Computed values

α-NiS [P6_3/mmc] was studied in DFT-PBEsol, where its mean atomic volume equals 13 Å³/atom. As measured, it has a volume of 13.60 Å³/atom (diffraction).
Within PET-MAD-S 1.6 (machine-learned potential), KTiS2 [P-3m1] is found to have a mean atomic volume of 21 Å³/atom.
gray tin (Sn) (under 4 GPa) was studied in PET-OMAD-S (machine-learned potential), where its mean atomic volume equals 32 Å³/atom. Measurements on Sn (Fd-3m) at ambient pressure find a volume of 34.19 Å³/atom (diffraction).
Within DFT-PBE, MgRhAl2 [P4_2/mnm] is found to have a mean atomic volume of 18 Å³/atom.
CsZnPS4 [P2_1] was studied in r2SCAN+rVV10, where its mean atomic volume equals 26 Å³/atom.
hexagonal close-packed Tc was studied in DFT-PBEsol, where its mean atomic volume equals 14 Å³/atom. Experiment gives Tc (P63/mmc) a volume of 14.30 Å³/atom (diffraction).
InBO2 [R3] was studied in DFT-r2SCAN, where its mean atomic volume equals 15 Å³/atom.
rock-salt BaSe [Fm-3m] was studied in DFT-r2SCAN, where its mean atomic volume equals 37 Å³/atom. Measurements on BaSe (Fm-3m) find a volume of 35.94 Å³/atom (diffraction).